{"compound": "YCrSeO6", "space_group": "P-31c", "system": "for T = 600 K", "method": "r2SCAN+U", "lattice thermal conductivity κL in the a direction [W m⁻¹ K⁻¹]": 6.7, "b-axis lattice thermal conductivity [W m⁻¹ K⁻¹]": 6.7, "lattice thermal conductivity κl in the c direction [W m⁻¹ K⁻¹]": 5.0}
{"compound": "AlTaO4", "space_group": "Pbcn", "system": "at 300 K", "method": "r²SCAN", "lattice heat conductivity [W m⁻¹ K⁻¹]": 11, "κ_lat without phonon-isotope scattering [W m⁻¹ K⁻¹]": 11, "lattice thermal conductivity κL for 100 nm grains [W m⁻¹ K⁻¹]": 7.2, "thermal diffusivity α (lattice only) [mm²/s]": 3.9, "volumetric specific heat at constant volume [MJ/(m³ K)]": 2.89, "anharmonic phonon linewidth as a percentage of phonon frequency (weighted by heat capacity)": 1.2, "experiment": "AlTaO4 (C2/m): thermal conductivity = 3.9 W/(m K) (polycrystal, 94.5% dense, 298 K, laser flash with DSC heat capacity)"}